Calculations on half-Heusler yttrium palladium bismuthide with G0W0 with the Wannier-Mott model (from r2SCAN) (remark: with the binding by the Wannier-Mott model) yield a calculated optical gap by G0W0 and the Bethe-Salpeter equation of 0.18 eV and an energy of the lowest direct exciton by G0W0 and the Bethe-Salpeter equation of 0.18 eV. Measurements on it find a band gap of 0.1 eV (4.6 K, scanning tunnelling spectroscopy).